HSE06 run on AlAsMgTe in P3m1 finished: calculated least direct gap = 1.34 eV
HSE06 run on ordered Cd₀.₅Zn₀.₅O in I4̄2d, Zn-site Ga, 1 in 8 finished: calculated widest gap near the Fermi level = 1.248 eV, calculated gap between filled and empty levels = 0.000 eV
r2SCAN+rVV10 run on Hg4InGa7O16 in C2/m finished: bulk modulus = 174 GPa
r2SCAN run on NaNbO₆SrV in Fdd2 finished: formation energy = -2.9 eV/atom
Boltzmann equation in the hybrid HSE06, with Al's mass set to 69.7 run on HgAl2SnP4 in I-4, temperature: 300, grain: 50, mass of: Al, mass: 69.7 finished: mean lattice thermal conductivity in grains of 50 nm at 300 K by the Boltzmann equation in HSE06, with one element's mass changed = 3.72 W/(m K)
LDA run on AgGaSc₂ in Fm3̄m finished: mean Fermi velocity = 2.430 10⁵ m/s
r2SCAN run on Hf2ZrPt4Sb4 in I-42m, at 300 K finished: lattice thermal conductivity (a) = 8.5 W/(m K), lattice thermal conductivity (b) = 8.5 W/(m K), lattice thermal conductivity (c) = 7.7 W/(m K)
r2SCAN+rVV10 run on PdS₃Si in C2/m finished: volume = 21 Å³/atom
r2SCAN with HSE06 band edges run on Al₂BaO₇Sb₂ in R32, Sb antisite on the Al site (remark: further charges may be stable) finished: transition level above valence band (+2/+1) = 1.08 eV, transition level below conduction band (+2/+1) = 3.36 eV, transition level above valence band (+1/0) = 1.50 eV, transition level below conduction band (+1/0) = 2.94 eV
r2SCAN run on Ge₅Ir₃Pr₂ in Ibam finished: mean Bader charge (Pr) = 1.62 e, mean Bader charge (Ir) = -1.15 e, mean Bader charge (Ge) = 0.04 e
r2SCAN run on HfMoTa₂ in Immm finished: absorption of a small sphere in water (400 to 700 nm) = 13 μm²/μm³, absorption of a small sphere in water (700 to 1350 nm) = 5.3 μm²/μm³
HSE06 run on HP2-S₂Si, Si-site As, site 4e at 0.2 0.13 0.66 finished: transition level above valence band (+1/0) = 1.79 eV, transition level below conduction band (+1/0) = 2.07 eV, transition level above valence band (0/-1) = 2.15 eV, transition level below conduction band (0/-1) = 1.71 eV
optB86b-vdW run on SrSn3Se4 in Pm finished: formation energy = -0.9 eV/atom
r2SCAN run on GeLi₂S₄Zr in P2/m finished: nearest neighbours (Zr–S) = 2.55 Å, nearest neighbours (Ge–S) = 2.63 Å, nearest neighbours (Li–S) = 2.65 Å
r2SCAN+U run on Ba₁₅CdCu₈O₄₈W₈ in P4̄m2 finished: magnetic moment = 0.0 μB/atom
r2SCAN+rVV10 run on AsClF₆Pd in P1 finished: mean Bader basin volume (Pd) = 17.5 Å³, mean Bader basin volume (As) = 5.1 Å³, mean Bader basin volume (Cl) = 24.1 Å³, mean Bader basin volume (F) = 13.1 Å³
r2SCAN+rVV10 with HSE06 band edges run on cubic GaN (110) grown on Si (110), fit 2 finished: valence offset (film less substrate) = -1.97 eV, conduction offset (film less substrate) = -0.0820 eV [measured: the interface of GaN with Si: valence band offset = 1.8 eV (in size), conduction band offset = 0.5 eV (in size)]
r2SCAN+rVV10 run on C20H24Br2N8O6S2 in P-1 finished: calculated band gap = 2.1 eV
r2SCAN run on SmZn2Al2 in I4/mmm, (001) surface, ending in Sm over Zn and, on the other side, ending in Zn over 2 Al finished: mean surface energy = 1.56 J/m², mean tensile surface stress averaged over directions = 0.2 N/m
r2SCAN run on BeCuPd₂ (001) surface in P4/mmm finished: surface energy = 1.8 J/m2
PET-OMat-S (machine-learned potential) run on AgHgIS in Pmma finished: volume = 31 Å³/atom [measured: volume = 29.06 Å³/atom (diffraction)]
r2SCAN+rVV10 run on Nb₂PdTe₆ in C2/m finished: states at the Fermi level = 0.25 per eV per atom
r2SCAN+rVV10 with HSE06 band edges run on Cs₂O (0001) grown on Sr₄As₂O (101), fit 2 finished: valence offset (film less substrate) = -0.850 eV, conduction offset (film less substrate) = -0.331 eV
PBEsol run on ordered RbCd₀.₅Zn₀.₅F₃ in Fm3̄m finished: lattice constant a = 8.499 Å, density = 5.006 g/cm³, mean distance to the nearest neighbour = 2.247 Å